{"compound": "Cd2ZnO3", "space_group": "Imm2", "method": "the study of doping limits (r²SCAN, against HSE06's band edges)", "n-type doping limit below the conduction-band bottom [eV]": -2.46, "p-type doping limit above the valence-band top [eV]": 0.43}
{"compound": "Ir2RhCo2", "space_group": "P-3m1", "method": "r²SCAN", "states at the Fermi level per eV per atom of its element (Co 3d)": 0.67, "states at the Fermi level per eV per atom of its element (Rh 4d)": 1.28, "states at the Fermi level per eV per atom of its element (Ir 5d)": 0.98}
{"compound": "Mg4Ag3F12", "space_group": "Im-3", "method": "r²SCAN", "mean phonon frequency [cm-1]": 258, "Debye temperature of the mean phonon frequency [K]": 494, "widest phonon gap [cm-1]": 0, "zero point energy [meV/atom]": 47.9, "isochoric specific heat at 298 K [J/(g K)]": 0.629}
{"compound": "RuCaSiSe5", "space_group": "P21", "method": "r²SCAN", "formation energy [eV per atom]": -0.8}
{"compound": "Sr2OCN2", "space_group": "R-3m", "system": "nitrogen-site vacancy (V_N)", "method": "r²SCAN with HSE06 band edges", "remark": "further charges may be stable", "zero phonon line (hole capture at charge 0) [eV]": 3.86, "relaxation energy (hole capture at charge 0) [eV]": 1.18, "mean phonon energy (hole capture at charge 0) [meV]": 81, "classical barrier to nonradiative capture (hole capture at charge 0) [eV]": 1.54, "emission peak if radiative (hole capture at charge 0) [eV]": 2.69, "emission width at 300 K (hole capture at charge 0) [eV]": 0.76}
{"compound": "EuZn2As2", "space_group": "P-3m1", "method": "r²SCAN", "quadrupole coupling size (Zn) [MHz]": 1.62, "highest NQR line (Zn) [MHz]": 0.487, "field gradient Vzz (As) [×10²¹ V/m²]": -2.94, "field gradient's asymmetry (As)": 0.00, "quadrupole coupling size (As) [MHz]": 22.1, "highest NQR line (As) [MHz]": 11.1}
{"compound": "Bi2Ge3O9", "space_group": "P63/m", "system": "+1.5% biaxial strain in the (0001) plane", "experiment": "unstrained Bi2Ge3O9 (P63/m): volume 14.86 Å³/atom (diffraction)", "method": "PET-OMat-S+D3(BJ) (machine-learned potential)", "volume [Å³ per atom]": 15}
{"compound": "NdKP4O12", "space_group": "P21", "method": "r²SCAN", "elastic constant (C11) [GPa]": 88.0, "elastic constant (C12) [GPa]": 16.7, "elastic constant (C13) [GPa]": 36.0, "elastic constant (C22) [GPa]": 92.7, "elastic constant (C23) [GPa]": 29.0, "elastic constant (C33) [GPa]": 100}
{"compound": "amorphous GeO2", "system": "interstitial O, mean over sites", "method": "HSE", "remark": "this method missed its lab check; a learned potential made the glass; only 3 of 6 sites gave a value", "vertical level above valence band (charge 0 to +1) [eV]": -0.13, "vertical level below conduction band (charge 0 to +1) [eV]": 5.36}
{"compound": "Zn2CdSe3", "space_group": "Cc", "system": "silver atom occupying a zinc lattice site (Ag_Zn)", "method": "the study of a defect (r²SCAN+rVV10, against HSE06's band edges, with one trapped carrier's self-interaction removed)", "defect's formation energy in mid-gap, under the growth that favours it [eV]": 0.44}
{"compound": "Ni2Y3", "space_group": "Cmmm", "method": "r²SCAN", "interband ε2 (0.5 eV)": 54, "interband ε2 (0.75 eV)": 39, "interband ε2 (1 eV)": 30, "interband ε2 (1.25 eV)": 26, "interband ε2 (1.5 eV)": 23, "interband ε2 (2 eV)": 18}
{"compound": "AlGa3P2Bi2", "space_group": "C2", "method": "PET-MAD-S 1.6 (machine-learned potential)", "shear modulus (Hill average) [GPa]": 34.82, "Young's modulus (Hill average) [GPa]": 86.96, "highest zone-centre vibration of the computed cell [cm⁻¹]": 404.0, "energy of mixing from Al2PBi and Ga2PBi in the I-42d structure [meV/atom]": 1.233, "Poisson's ratio (Hill average)": 0.248, "longitudinal speed of sound in a polycrystal [km/s]": 4.220}
{"compound": "Al2Au4Y", "space_group": "Pnma", "method": "r²SCAN", "formation energy [eV per atom]": -0.6}
{"compound": "P2TeO7", "space_group": "P-1", "system": "T = 600 K", "method": "r²SCAN+rVV10", "frequency below which heat is carried (50%) [cm-1]": 61, "frequency below which heat is carried (90%) [cm-1]": 480}
{"compound": "Cs3Bi(AsO4)2", "space_group": "P-3m1", "method": "r²SCAN", "energy above hull [meV/atom]": 0.0, "cohesive energy [eV/atom]": 4.04, "density [g/cm³]": 5.34, "formation energy with spin-orbit coupling [eV/atom]": -1.651}
{"compound": "L12 Pt3V", "method": "r²SCAN", "bulk modulus [GPa]": 251}